Simulation summary

DFT (r2SCAN) gives Ba₃ScPu₂O₉ in P3̄m1 a volume of 15.8 Å³/atom.
DFT (r2SCAN) predicts that BaCuTeF in P4/nmm has a volume of 23.0 Å³/atom.
optPBE-vdW gives AgCu₄CoSn₂ in Pmm2 ((010) in-plane biaxial strain of +1%) a volume of 15.5 Å³/atom.
DFT (r2SCAN) predicts that Mg3Rh4Sb in R-3m has a volume of 15.1 Å³/atom.
DFT (r2SCAN) predicts that a disordered solid solution of V₀.₂₅Sc₀.₇₅B₂ in P6/mmm has a volume of 9.4 Å³/atom.
DFT (r2SCAN) predicts that Be₄CdTe₅ in I4̄m2 has a volume of 24.9 Å³/atom.
DFT (r2SCAN) gives AgNpTiS4 in Imma a volume of 22.4 Å³/atom.
r2SCAN+rVV10 gives Bi₃Te in Pmm2 a volume of 33.7 Å³/atom.
r2SCAN+U gives Y2W2O7 in C2 a volume of 12.4 Å³/atom.
PET-OMat-S (machine-learned potential) predicts that Li₂CuNi₅ in I4/mmm has a volume of 10.9 Å³/atom.
In the lab, LaNi5 (P6/mmm) shows a volume of 14.42 Å³/atom (diffraction). DFT (r2SCAN) gives CaCu5-type LaNi₅ a volume of 14.0 Å³/atom.
As measured, unstrained La2Sb (I4/mmm) has a volume of 32.32 Å³/atom (diffraction). DFT (r2SCAN) predicts that La₂Sb in I4/mmm ((001) in-plane biaxial strain of +3.6%) has a volume of 34.6 Å³/atom.
DFT (r2SCAN) predicts that MnGe₂O₅ in P1̄ (remark: not the ground state) has a volume of 10.7 Å³/atom.
DFT (r2SCAN) predicts that FePdAu₂ in P4/mmm has a volume of 15.6 Å³/atom.
vdW-DF3-opt1 gives InGaSeTe in P3m1 a volume of 29.7 Å³/atom.
vdW-DF3-opt2 predicts that Ga₂AlTe₃ in C2/m has a volume of 30.7 Å³/atom.
EAM (force field) predicts that Ta₂MoPd in P4/mmm has a volume of 17.1 Å³/atom.
DFT-PBEsol gives DyCu₂Pb in Fm3̄m a volume of 18.3 Å³/atom.
r2SCAN+U gives Ca₂NiF₆ in P4₂/mnm a volume of 14.1 Å³/atom.
DFT (r2SCAN) gives Ca₂PtGeSi₂ in Fmmm a volume of 21.2 Å³/atom.
DFT (r2SCAN) gives WCo₃Ge₄ in R3 a volume of 13.4 Å³/atom.
HSE06+D3 gives PNO₅ in Cc a volume of 13.8 Å³/atom.
HSE06+D3 gives HfRuI₂Br₄ in C2/m a volume of 33.2 Å³/atom.
DFT-PBEsol gives RbKNaBi in P6₃mc a volume of 40.6 Å³/atom.